Q: What does DFT-LDA give for the rubidium magnesium silver telluride RbMgAgTe2 (space group I-4m2)?
A: The calculated lowest direct bandgap is 1.571 eV.

Q: What does rSCAN give for NaCaCO3F (space group P-6m2)?
A: The calculated lowest direct bandgap is 4.423 eV.

Q: What does HSE give for KO3I (space group P2_1/m)?
A: The calculated lowest direct bandgap is 4.168 eV.
In experiments on KO3I (P1), the optical gap is 4.02 eV (single crystal, 298 K, optical absorption edge).

Task: estimate the HISS result for layered perovskite Sr2TiO4 (+4.5% shear strain between [100] and [001]).
Answer: calculated lowest direct bandgap 4.364 eV

Q: What does HSE give for HgZn5S3Se3 (space group P3m1)?
A: The calculated lowest direct bandgap is 1.849 eV.

Task: estimate the PBE0 result for C11H6ClO3P (space group P-1).
Answer: calculated lowest direct bandgap 4.168 eV

Q: What does M05-2X give for K3Na6SbAs2O12 (space group I222) (on the lattice of Rb3Na6SbAs2O12)?
A: The calculated lowest direct bandgap is 7.979 eV.

Q: What does MS-B86bl give for the indium telluride In2Te3 (space group I4_1md)?
A: The calculated lowest direct bandgap is 1.462 eV.
In experiments on In2Te3 (F-43m), the smallest direct gap is 1.14 eV (298 K).

Task: estimate the r2SCAN+D3(BJ) result for CdSiP2 (space group I-42d) (+2% biaxial strain in the (100) plane).
Answer: calculated lowest direct bandgap 1.751 eV
Experiment gives unstrained CdSiP2 (I-42d) a smallest direct gap of 2.65 eV (298 K).

Q: What does DFT-LDA give for C4H8N2O3 (space group P2_1)?
A: The calculated lowest direct bandgap is 4.356 eV.

Q: What does PBEsol0 give for NaSrTeI (space group R3m)?
A: The calculated lowest direct bandgap is 3.922 eV.

Task: estimate the DD-RSH-CAM result for Be2AsN3 (space group Cmc2_1).
Answer: calculated lowest direct bandgap 6.301 eV

Q: What does HSE give for BaNbNO2 (space group P4mm)?
A: The calculated lowest direct bandgap is 3.258 eV.

Q: What does MS-B86bl give for the yttrium gallium fluoride YGaF6 (space group Fm-3m)?
A: The calculated lowest direct bandgap is 7.202 eV.

Q: What does HSE give for Ga2TaBiO8 (space group Cmmm) (on the lattice of Ga2TaSbO8)?
A: The calculated lowest direct bandgap is 2.165 eV.

Task: estimate the GGA-PBEsol result for InAlSbAs (space group Pmm2) (on the lattice of InGaSbAs).
Answer: calculated lowest direct bandgap 0.305 eV

Q: What does GW (G0W0 from HSE06) give for the scandium oxide Sc2O3 (space group R-3)?
A: The calculated lowest direct bandgap is 7.011 eV.
Experiment gives Sc2O3 (Ia-3) a band gap of 5.7 eV.

Q: What does HSE06+D3 give for AlPSiS (space group P3m1)?
A: The calculated lowest direct bandgap is 2.865 eV, the modulus of rigidity (Hill average) is 19.75 GPa, the Young's modulus E in the Hill approximation is 49.47 GPa, the elastic modulus C11 is 145.2 GPa, the elastic modulus C12 is 30.75 GPa and the elastic modulus C13 is 7.37 GPa.

Q: What does AM05 give for ordered Cd0.75Hg0.25S (space group Amm2) (+1.5% biaxial strain in the (010) plane)?
A: The calculated lowest direct bandgap is 0.633 eV.

Task: estimate the HSE03 result for Mo2S2SeTe (space group P3m1) (-3% biaxial strain in the (0001) plane, other dimensions held).
Answer: calculated lowest direct bandgap 1.565 eV

Task: estimate the DD-r2SCANH result for Na3Mn2BiO6 (space group C2) (+0.75% biaxial strain in the (001) plane).
Answer: calculated lowest direct bandgap 2.700 eV and largest on-site spin moment 3.771 μB

Q: What does evGW0@PBEsol give for ordered Sn0.25Ge0.75S (space group Pm)?
A: The calculated lowest direct bandgap is 1.714 eV.
When Sn0.25Ge0.75S (Pnma) is measured, the smallest direct gap is 1.43 eV (nanostructure, diffuse reflectance).

Q: What does GW (G0W0 from r2SCAN) give for orthorhombic BaCu2Se2 (-1.5% biaxial strain in the (001) plane)?
A: The calculated lowest direct bandgap is 1.128 eV and the optical transition energy (median) is 4.489 eV.
Experimentally, unstrained BaCu2Se2 (Pnma) has a band gap of 1.8 eV (powder, 295 K, diffuse reflectance).

Q: What does HSE give for wurtzite-derived Mg2PN3?
A: The calculated lowest direct bandgap is 5.845 eV and the optical transition energy (median) is 11.02 eV.